First-principles data

GaPd3Sr2Si4 (space group P-4m2); r²SCAN; magnitude of C_Q(Ga) 19.0 MHz; max. NQR freq. (Ga) 9.50 MHz
CdBr3 (space group C2); G0W0+BSE; binding energy E_b of the lowest-energy direct exciton 2.277 eV; n at 589 nm including e–h interaction 1.916
GaIrHfSc (space group P4mm); r²SCAN; EFG V_zz (Sc) -0.72 ×10²¹ V/m²; EFG asymmetry parameter η at the Sc site 0.00; magnitude of C_Q(Sc) 3.82 MHz; max. NQR freq. (Sc) 0.818 MHz; EFG asymmetry parameter η at the Hf site 0.00
Ga2IrGe (space group Cmcm); r²SCAN; stiffness coefficient c11 137 GPa; stiffness coefficient c12 123 GPa; stiffness coefficient c13 104 GPa; stiffness coefficient c22 314 GPa; stiffness coefficient c23 82.6 GPa; stiffness coefficient c33 161 GPa
Au(110) [Fm-3m]/CsS(011) [Immm] junction, coincidence cell 4; r²SCAN+rVV10; shortest distance across the interface 2.52 Å; interface dipole Δ 2.74 eV
WAlGe (space group P3212); r²SCAN+rVV10; DFT (r2SCAN+rVV10) work of adhesion to the aluminum (111) surface 3.12 J/m^2; interface energy with Al(111) (r2SCAN+rVV10) 0.28 J/m^2; r2SCAN+rVV10 wetting ratio with Al(111) 1.425
ZnTi (space group P4/mmm); SevenNet-l3i5 (machine-learned potential) (remark: doubtful: it relaxed to a cell whose proportions differ from the given one's by over 8%); V/N 16 Å³ per atom
Ni2CoFeB4 (space group Pm); PET-OMat-S (machine-learned potential); formation energy -0.3 eV atom⁻¹
LaY2ScS6 (space group R3); r²SCAN+rVV10; magnitude of C_Q(Sc) 0.723 MHz; max. NQR freq. (Sc) 0.155 MHz
BaAsS3 (space group P2_1/c), 300 K; r²SCAN+rVV10; wavenumber below which vibrational modes carry 50% of the heat current 26 cm-1; wavenumber below which vibrational modes carry 90% of the heat current 61 cm-1
Cr2PO4Br (space group P2_1/c); r²SCAN+U; effective mass of electrons 33.00 mₑ
Bi2Po2Te (space group R3m); r²SCAN+rVV10; elastic shear modulus 19 GPa; Young's modulus 48 GPa
Mn3Fe2Ni2 (space group Imm2); MEAM (force field) (remark: without LO-TO splitting); ω_max(Γ) 248 cm-1
Se2F (space group P1); r²SCAN+rVV10; hole effective mass m_h* at 33° to the [111] axis 0.31 mₑ; hole effective mass m_h* at 11° to the [1−1−1] axis 1.0 mₑ; hole effective mass m_h* at 23° to the [110] axis 3.2 mₑ
NiCu (space group R-3m); AM05; V/N 11 Å³ per atom
amorphous SiO2 on monolayer WS2; dielectric-dependent PBE0 (remark: a learned potential made the glass; this method failed its lab check); calculated insulator bandgap E_g 9.830 eV
Ca6Ge2NF (space group Fm-3m), conduction-band electrons; r²SCAN with spin–orbit coupling (remark: The undoped crystal's own electrons and holes change the coefficient by 10 μV/K or more up to 10¹⁸ per cm³ at 600 K and up to 10¹⁹ at 900 K, and the second set's often at heavier doping and lower temperature too. Those values hang on the gap, and on giving electrons and holes the same relaxation time. r2SCAN usually makes a gap too narrow. HSE06 gives these bands a gap of 0.66 eV); thermopower S with 1e+18 carriers/cm³ at 900 K -24 μV/K; thermopower S with 1e+19 carriers/cm³ at 900 K -255 μV/K; thermopower S with 1e+20 carriers/cm³ at 900 K -163 μV/K; thermopower S with 1e+21 carriers/cm³ at 900 K -64 μV/K
C6H8Cl2O4Pb2 (space group P2_1/c); r²SCAN+rVV10; hull distance 83 meV per atom; cohesive energy 4.59 eV atom⁻¹; ρ_calc 4.26 g/cm^3; DFT+SOC formation energy -0.690 eV atom⁻¹
MnSbTe (space group P2_1/c); r²SCAN+rVV10; N(E_F) 0.25 per eV per atom
NiDy3Si2 (space group Pnma); r²SCAN; Dy 5d partial density of states at the Fermi level per eV per Dy atom 0.51; Ni 3d partial density of states at the Fermi level per eV per Ni atom 0.28; Si 3p partial density of states at the Fermi level per eV per Si atom 0.18
GaNi2Sc6 (space group Immm); r²SCAN; imaginary part of the interband dielectric function at 0.5 eV 56; imaginary part of the interband dielectric function at 0.75 eV 41; imaginary part of the interband dielectric function at 1 eV 40; imaginary part of the interband dielectric function at 1.25 eV 34; imaginary part of the interband dielectric function at 1.5 eV 28; imaginary part of the interband dielectric function at 2 eV 18
wakefieldite (cerium vanadate); r²SCAN+U; bulk modulus B_0 114 GPa [experiment: bulk modulus = 125 GPa (zircon, powder, 300 K, high-pressure synchrotron XRD)]
Sn2O3 (tin sesquioxide) (space group P2_1/c), ε_biax = -2.25% in the (001) plane; r²SCAN; lowest optical phonon frequency at Γ (imaginary shown as negative) 68.05 cm-1; one-third of the trace of the high-frequency dielectric tensor 5.805; directionally averaged long-wavelength refractive index 2.409
B3P2Sb (space group P3m1), ε_biax = +0.75% in the (0001) plane; MGGAC; calculated direct band gap 2.086 eV
Y6As3P2Te (space group C2/m); r²SCAN; stiffness coefficient c11 186 GPa; stiffness coefficient c12 28.5 GPa; stiffness coefficient c13 32.6 GPa; stiffness coefficient c22 155 GPa; stiffness coefficient c23 63.3 GPa; stiffness coefficient c33 149 GPa
ZnMg3Se4 (space group P-43m); DD-RSH-CAM; calculated direct band gap 3.937 eV
SnOF2 (space group Pca21); r²SCAN (remark: signs depend on the cell's orientation); second-order NLO tensor element d33 3.26 pm/V; second-order NLO tensor element d32 -0.75 pm/V; second-order NLO tensor element d31 0.16 pm/V
CuAg5 (space group Amm2); AM05 (remark: doubtful: it includes the strain energy of another functional's geometry); formation energy 0.1 eV atom⁻¹
CrO5P (space group P-1); r²SCAN+U+rVV10 shifted to the HSE06 gap; refractive index in the long-wavelength limit 2.22; electronic contribution to the dielectric constant 4.91; n(589 nm) 2.69; optical anisotropy Δn in the long-wavelength limit 0.453; optical birefringence at 589 nm 0.876; energy at which direct absorption first reaches 1 per micrometre 1.93 eV
AlTa4C3 MAX phase; HSEsol; shear modulus of a randomly oriented polycrystal 170 GPa; polycrystalline elastic modulus E 421 GPa; polycrystalline Poisson's ratio ν 0.238; elastic stiffness constant C11 518 GPa; elastic stiffness constant C12 151 GPa; elastic stiffness constant C13 149 GPa [experiment: shear modulus = 132 GPa, Young's modulus = 324 GPa, Poisson's ratio = 0.23 (β)]
KAsF4 (space group C2); LDA (remark: doubtful); harmonic mean of the directional hole effective masses 6.386 mₑ
LuScO3 (lutetium scandate) (space group R3c); HSE; formation energy -3.7 eV atom⁻¹